At the DFT (r2SCAN) level, monoclinic Ag7Zn3 (C2/m) shows a hull distance of 17 meV atom⁻¹, a cohesive energy Ec of 2.47 eV per atom, an electronic density of states at the Fermi level N(EF) of 0.27 per eV per atom, a bare Sommerfeld coefficient of 6.3 mJ/(mol K²) and a ρ_calc of 9.69 g cm⁻³.
At the DFT (r2SCAN) level, austenitic Ni2MnGa shows a hull distance of 11 meV atom⁻¹, a cohesive energy Ec of 4.22 eV per atom, an electronic density of states at the Fermi level N(EF) of 0.81 per eV per atom, a bare Sommerfeld coefficient of 7.68 mJ/(mol K²) and a ρ_calc of 8.37 g cm⁻³. Measurements on it find a density of 8.13 g/cm³ (L21, powder, X-ray density from cell 5.825 A, X-ray diffraction).
According to DFT (r2SCAN), Zr2NbB6 (P6/mmm) has a hull distance of 7 meV atom⁻¹, a cohesive energy Ec of 7.06 eV per atom, an electronic density of states at the Fermi level N(EF) of 0.21 per eV per atom, a bare Sommerfeld coefficient of 4.59 mJ/(mol K²) and a ρ_calc of 6.34 g cm⁻³.
According to PBEsol+DMFT, rhombohedral ScHf2Fe9 (R-3m) (+3% biaxial strain in the (0001) plane) has a Sommerfeld parameter γ of 187.0 mJ/(mol K²).
At the DFT (r2SCAN) level, trigonal Ti4CSb2N (P-3m1) shows a hull distance of 74 meV atom⁻¹, a cohesive energy Ec of 5.49 eV per atom, an electronic density of states at the Fermi level N(EF) of 0.49 per eV per atom, a bare Sommerfeld coefficient of 9.20 mJ/(mol K²), a ρ_calc of 6.51 g cm⁻³ and a formation energy per atom including spin-orbit coupling of -0.962 eV per atom.
At the r²SCAN+rVV10, harmonic level, Ag4HgGe2S7 (Cc) shows a highest lattice vibrational frequency from the r2SCAN meta-GGA of 428 cm^-1, a r2SCAN vibrational entropy at 298 K of 536 J/(mol K), a max. imag. phonon freq. (r2SCAN, listed as negative, 0 if none) of 0 cm^-1, an RMS displacement of Ag along one axis at 0 K (r2SCAN) of 0.0578 Å, an average vibrational frequency of Ag (r2SCAN) of 70 cm^-1 and a r²SCAN average force constant of silver of 50 N/m.
At the r²SCAN+U level, monoclinic Na2TlNiO4 (P2/m) shows a hull distance of 92 meV atom⁻¹, an electronic density of states at the Fermi level N(EF) of 0.03 per eV per atom, a bare Sommerfeld coefficient of 0.64 mJ/(mol K²), a ρ_calc of 6.60 g cm⁻³ and a formation energy per atom including spin-orbit coupling of -1.221 eV per atom.
At the r²SCAN+rVV10 level, non-crystalline Ta0.52Zn0.19Ti0.17Ge0.12O2.07 (remark: a learned potential made the glass) shows a lattice vibrational entropy at 300 K of 2.41 k_B per atom and an E_ZPE of 71.5 meV atom⁻¹.
At the r²SCAN+rVV10 level, rhombohedral TlDySe2 (R-3m) shows a CV,m at 50 K of 53.2 J/(mol K), a CV,m at 100 K of 81.6 J/(mol K), a CV,m at 200 K of 94.4 J/(mol K), a CV,m at 298 K of 97.2 J/(mol K), a CV,m at 600 K of 99.2 J/(mol K) and a CV,m at 1000 K of 99.6 J/(mol K).
According to PBEsol+DMFT, rhombohedral NbCo2Ni (R-3m) has a Sommerfeld parameter γ of 14.156 mJ/(mol K²).
At the DFT (r2SCAN) level, trigonal Sc3N2S (P-3m1) shows a hull distance of 29 meV atom⁻¹, a cohesive energy Ec of 6.23 eV per atom, an electronic density of states at the Fermi level N(EF) of 0.20 per eV per atom, a bare Sommerfeld coefficient of 2.82 mJ/(mol K²) and a ρ_calc of 4.06 g cm⁻³.
According to PBEsol+DMFT, tetragonal La4Al3FeC4N4 (I-42m) has a Sommerfeld parameter γ of 33.17 mJ/(mol K²).
According to DFT (r2SCAN), MnNiRhSn (I-4m2) has a hull distance of 37 meV atom⁻¹, a cohesive energy Ec of 4.53 eV per atom, an electronic density of states at the Fermi level N(EF) of 0.36 per eV per atom, a bare Sommerfeld coefficient of 3.44 mJ/(mol K²), a ρ_calc of 9.54 g cm⁻³ and a formation energy per atom including spin-orbit coupling of -0.386 eV per atom.
At the DFT (r2SCAN) level, orthorhombic La2RhPdGe4 (Amm2) shows a hull distance of 3 meV atom⁻¹, a cohesive energy Ec of 5.02 eV per atom, an electronic density of states at the Fermi level N(EF) of 0.50 per eV per atom, a bare Sommerfeld coefficient of 9.44 mJ/(mol K²) and a ρ_calc of 7.73 g cm⁻³.
At the r²SCAN+rVV10 level, rhombohedral Tl6ReCl12 (R-3) shows a hull distance of 134 meV atom⁻¹, a cohesive energy Ec of 3.01 eV per atom, an electronic density of states at the Fermi level N(EF) of 0.44 per eV per atom, a bare Sommerfeld coefficient of 19.8 mJ/(mol K²), a ρ_calc of 5.51 g cm⁻³ and a formation energy per atom including spin-orbit coupling of -0.965 eV per atom.
According to r²SCAN, harmonic, trigonal ScTi2N3 (P-3m1) has an upper-to-lower edge frequency ratio of the lowest phonon band gap (r2SCAN, 1 if no gap) of 1.16, an E_ZPE (r2SCAN) of 74.0 meV atom⁻¹ and a r2SCAN vibrational entropy at 298 K of 87.0 J/(mol K).
At the DFT (r2SCAN) level, rhombohedral CaAg2Ga (R-3m) shows a hull distance of 102 meV atom⁻¹, a cohesive energy Ec of 2.91 eV per atom, an electronic density of states at the Fermi level N(EF) of 0.37 per eV per atom, a bare Sommerfeld coefficient of 3.48 mJ/(mol K²) and a ρ_calc of 6.20 g cm⁻³.
According to DFT (r2SCAN), PdAgAu2 (P4/mmm) has a hull distance of 15 meV atom⁻¹, a cohesive energy Ec of 3.56 eV per atom, an electronic density of states at the Fermi level N(EF) of 0.36 per eV per atom, a bare Sommerfeld coefficient of 3.40 mJ/(mol K²), a ρ_calc of 15.09 g cm⁻³ and a formation energy per atom including spin-orbit coupling of -0.110 eV per atom.
At the DFT (r2SCAN) level, orthorhombic CoAs (Pnma) shows a hull distance of 17 meV atom⁻¹, a cohesive energy Ec of 3.99 eV per atom, an electronic density of states at the Fermi level N(EF) of 0.35 per eV per atom, a bare Sommerfeld coefficient of 1.66 mJ/(mol K²) and a ρ_calc of 8.42 g cm⁻³. Measurements on it find a Sommerfeld coefficient of 6.84 mJ/(mol K²) (from 4.5 to 7 K, from the heat capacity, on a single crystal) and a density of 8.22 g/cm³ (300 K).
According to r²SCAN+U, orthorhombic CaV2O5 (Pmmn) has a volume V at T = 300 K of 12.67 Å3/atom, a density at 300 K of 3.64 g cm⁻³, a static bulk modulus of 70 GPa, a bulk modulus at 0 K of 69 GPa, a bulk modulus at 300 K of 68 GPa and an isobaric heat capacity at 300 K of 148.8 J/(mol K).
According to PBEsol+DMFT, a (110) film of Ir2Co (about 9 Å thick ({100} on the underlying cubic axes)) has a Sommerfeld parameter γ of 18.537 mJ/(mol K²).
According to DFT (r2SCAN), orthorhombic ZrTi7Ni5 (Imm2) has a hull distance of 64 meV atom⁻¹, a cohesive energy Ec of 5.01 eV per atom, an electronic density of states at the Fermi level N(EF) of 1.14 per eV per atom, a bare Sommerfeld coefficient of 35.1 mJ/(mol K²) and a ρ_calc of 6.28 g cm⁻³.
According to r²SCAN+U, Sr5Cr5O14 (R-3m) has a hull distance of 19 meV atom⁻¹, an electronic density of states at the Fermi level N(EF) of 0.39 per eV per atom, a bare Sommerfeld coefficient of 22.1 mJ/(mol K²) and a ρ_calc of 5.07 g cm⁻³.
According to r²SCAN+rVV10, tetragonal Ca4Sb2Te (I-42d) has a CV,m at 50 K of 68.6 J/(mol K), a CV,m at 100 K of 128.8 J/(mol K), a CV,m at 200 K of 161.0 J/(mol K), a CV,m at 298 K of 168.0 J/(mol K), a CV,m at 600 K of 172.9 J/(mol K) and a CV,m at 1000 K of 174.3 J/(mol K).